First-principles data

compound & space group & system & measured & method & remark & highest zone-center phonon frequency [cm-1] \\
\hline
CaFeO$_{2}$ & P$\bar{4}$2$_{1}$m & - & - & r2SCAN+U & without LO-TO splitting & 645 \\
InPdPt & C2/m & +3.6% shear strain between [010] and [001] & - & PET-OMAD-S (machine-learned potential) & without LO-TO splitting & 190 \\
O$_{6}$Si$_{2}$Sn & Ima2 & - & - & MACE-MPA-0 (machine-learned potential) & without LO-TO splitting & 1101 \\
CdAlSbSe & R3m & -3% biaxial strain in the (0001) plane, other dimensions held & - & PBEsol & without LO-TO splitting & 359 \\
Bi$_{2}$SnZn & I$\bar{4}$2d & +1.5% uniaxial strain along [001] & - & PBEsol & without LO-TO splitting & 171 \\
monoclinic BaBiO$_{3}$ & C2/m & - & highest zone-centre phonon 565 cm⁻¹ (breathing-distorted perovskite, Raman scattering) & MACE-MPA-0 (machine-learned potential) & without LO-TO splitting & 446 \\
Ba$_{2}$Bi$_{2}$OSr$_{2}$ & I4/mmm & - & - & r2SCAN+rVV10 & without LO-TO splitting & 247 \\
LiGaGe-type LiSbZn & - & - & - & r²SCAN & without LO-TO splitting & 262 \\
hexagonal WSi2 & P6222 & - & WSi2 (I4/mmm): highest zone-centre phonon 450 cm⁻¹ (film, Raman scattering) & r²SCAN & without LO-TO splitting & 422 \\
delafossite AgInO$_{2}$ & - & -3% uniaxial strain along [11-20], other dimensions held & unstrained AgInO2 (3-layer polytype, R-3m): highest zone-centre phonon 614 cm⁻¹ (powder, Raman) & HSE06 & without LO-TO splitting & 637 \\
NSc & P$\bar{6}$m2 & - & NSc (Fm-3m): highest zone-centre phonon 340.7 cm⁻¹ (film, spectroscopic ellipsometry) & HSE06 & without LO-TO splitting & 337 \\
HgOTl & C2/m & - & - & r2SCAN+rVV10 & without LO-TO splitting & 540 \\
Ag$_{2}$O$_{6}$SbTa & C2/m & - & - & r²SCAN & without LO-TO splitting & 923 \\
Cd3ZnSe4 & P-43m & - & - & r²SCAN & without LO-TO splitting & 190 \\
GaInSb$_{2}$ & P3m1 & - & - & PBEsol & without LO-TO splitting & 209 \\
Hg6S5Te & R3 & - & - & Stillinger-Weber (force field) & without LO-TO splitting & 345 \\